Calculated properties

Task: estimate the PBEsol, harmonic result for ZrMoC2 in P63/mmc.
Answer: softest optical mode frequency at q = 0 in GGA-PBEsol (negative if unstable) 120 cm⁻¹, ω_max(Γ) (PBEsol, no NAC) 720 cm⁻¹, lowest phonon frequency at cell-doubling q-points (PBEsol, negative if imaginary) 78 cm⁻¹, PBEsol frequency of the most unstable phonon mode (negative, or 0 if no mode is unstable) 0 cm⁻¹, maximum phonon frequency (PBEsol) 720 cm⁻¹ and centroid of the PBEsol phonon density of states 422 cm⁻¹

Q: What does PBEsol, harmonic give for HTa in I-4m2, no. 119?
A: The softest optical mode frequency at q = 0 in GGA-PBEsol (negative if unstable) is 1118 cm⁻¹, the ω_max(Γ) (PBEsol, no NAC) is 1384 cm⁻¹, the lowest phonon frequency at cell-doubling q-points (PBEsol, negative if imaginary) is 114 cm⁻¹, the PBEsol frequency of the most unstable phonon mode (negative, or 0 if no mode is unstable) is 0 cm⁻¹, the maximum phonon frequency (PBEsol) is 1448 cm⁻¹ and the centroid of the PBEsol phonon density of states is 723 cm⁻¹.

Task: estimate the PBEsol, harmonic result for Li2OsSi in P4/nmm.
Answer: softest optical mode frequency at q = 0 in GGA-PBEsol (negative if unstable) 86 cm⁻¹, ω_max(Γ) (PBEsol, no NAC) 478 cm⁻¹, lowest phonon frequency at cell-doubling q-points (PBEsol, negative if imaginary) 52 cm⁻¹, PBEsol frequency of the most unstable phonon mode (negative, or 0 if no mode is unstable) 0 cm⁻¹, maximum phonon frequency (PBEsol) 486 cm⁻¹ and centroid of the PBEsol phonon density of states 297 cm⁻¹

Q: What does PBEsol, harmonic give for Ga₆RuY₂ in Fm-3m, no. 225?
A: The softest optical mode frequency at q = 0 in GGA-PBEsol (negative if unstable) is 102 cm⁻¹, the ω_max(Γ) (PBEsol, no NAC) is 260 cm⁻¹, the lowest phonon frequency at cell-doubling q-points (PBEsol, negative if imaginary) is -28 cm⁻¹, the PBEsol frequency of the most unstable phonon mode (negative, or 0 if no mode is unstable) is -28 cm⁻¹ and the maximum phonon frequency (PBEsol) is 274 cm⁻¹.

Task: estimate the PBEsol, harmonic result for Hg₃I₂Te₂ in R32, no. 155.
Answer: softest optical mode frequency at q = 0 in GGA-PBEsol (negative if unstable) -25 cm⁻¹, ω_max(Γ) (PBEsol, no NAC) 184 cm⁻¹, lowest phonon frequency at cell-doubling q-points (PBEsol, negative if imaginary) -27 cm⁻¹, PBEsol frequency of the most unstable phonon mode (negative, or 0 if no mode is unstable) -27 cm⁻¹ and maximum phonon frequency (PBEsol) 184 cm⁻¹

Q: What does PBEsol, harmonic give for I₄O₃Ta₂ in I4₁32, no. 214?
A: The softest optical mode frequency at q = 0 in GGA-PBEsol (negative if unstable) is -23 cm⁻¹, the ω_max(Γ) (PBEsol, no NAC) is 890 cm⁻¹, the lowest phonon frequency at cell-doubling q-points (PBEsol, negative if imaginary) is -24 cm⁻¹, the PBEsol frequency of the most unstable phonon mode (negative, or 0 if no mode is unstable) is -24 cm⁻¹ and the maximum phonon frequency (PBEsol) is 935 cm⁻¹.

Task: estimate the PBEsol, harmonic result for BeH₅Li₃ in Fm-3m, no. 225.
Answer: softest optical mode frequency at q = 0 in GGA-PBEsol (negative if unstable) -92 cm⁻¹, ω_max(Γ) (PBEsol, no NAC) 1790 cm⁻¹, lowest phonon frequency at cell-doubling q-points (PBEsol, negative if imaginary) 86 cm⁻¹, PBEsol frequency of the most unstable phonon mode (negative, or 0 if no mode is unstable) -92 cm⁻¹ and maximum phonon frequency (PBEsol) 1833 cm⁻¹

Q: What does PBEsol, harmonic give for YRh5 in P6/mmm (element: Y)?
A: The softest optical mode frequency at q = 0 in GGA-PBEsol (negative if unstable) is -51 cm⁻¹, the ω_max(Γ) (PBEsol, no NAC) is 284 cm⁻¹, the lowest phonon frequency at cell-doubling q-points (PBEsol, negative if imaginary) is -79 cm⁻¹, the PBEsol frequency of the most unstable phonon mode (negative, or 0 if no mode is unstable) is -79 cm⁻¹ and the maximum phonon frequency (PBEsol) is 308 cm⁻¹.

Task: estimate the PBEsol, harmonic result for Al2B2P2O11 in C2.
Answer: softest optical mode frequency at q = 0 in GGA-PBEsol (negative if unstable) 37 cm⁻¹, ω_max(Γ) (PBEsol, no NAC) 1505 cm⁻¹, lowest phonon frequency at cell-doubling q-points (PBEsol, negative if imaginary) 13 cm⁻¹, PBEsol frequency of the most unstable phonon mode (negative, or 0 if no mode is unstable) 0 cm⁻¹, maximum phonon frequency (PBEsol) 1530 cm⁻¹ and centroid of the PBEsol phonon density of states 577 cm⁻¹

Q: What does PBEsol, harmonic give for GeSbZr in P4/nmm, no. 129 (element: Sb)?
A: The softest optical mode frequency at q = 0 in GGA-PBEsol (negative if unstable) is 101 cm⁻¹, the ω_max(Γ) (PBEsol, no NAC) is 222 cm⁻¹, the lowest phonon frequency at cell-doubling q-points (PBEsol, negative if imaginary) is 59 cm⁻¹, the PBEsol frequency of the most unstable phonon mode (negative, or 0 if no mode is unstable) is 0 cm⁻¹, the maximum phonon frequency (PBEsol) is 227 cm⁻¹ and the centroid of the PBEsol phonon density of states is 154 cm⁻¹.

Q: What does PBEsol, harmonic give for InVO4 in Cmcm?
A: The softest optical mode frequency at q = 0 in GGA-PBEsol (negative if unstable) is 102 cm⁻¹, the ω_max(Γ) (PBEsol, no NAC) is 928 cm⁻¹, the lowest phonon frequency at cell-doubling q-points (PBEsol, negative if imaginary) is 63 cm⁻¹, the PBEsol frequency of the most unstable phonon mode (negative, or 0 if no mode is unstable) is 0 cm⁻¹, the maximum phonon frequency (PBEsol) is 991 cm⁻¹ and the centroid of the PBEsol phonon density of states is 384 cm⁻¹.
In experiments on it, the highest zone-centre phonon is 918 cm⁻¹ (Raman).

Q: What does PBEsol, harmonic give for ThPt2B2C in I4/mmm?
A: The softest optical mode frequency at q = 0 in GGA-PBEsol (negative if unstable) is 80 cm⁻¹, the ω_max(Γ) (PBEsol, no NAC) is 1306 cm⁻¹, the lowest phonon frequency at cell-doubling q-points (PBEsol, negative if imaginary) is 28 cm⁻¹, the PBEsol frequency of the most unstable phonon mode (negative, or 0 if no mode is unstable) is 0 cm⁻¹, the maximum phonon frequency (PBEsol) is 1323 cm⁻¹ and the centroid of the PBEsol phonon density of states is 327 cm⁻¹.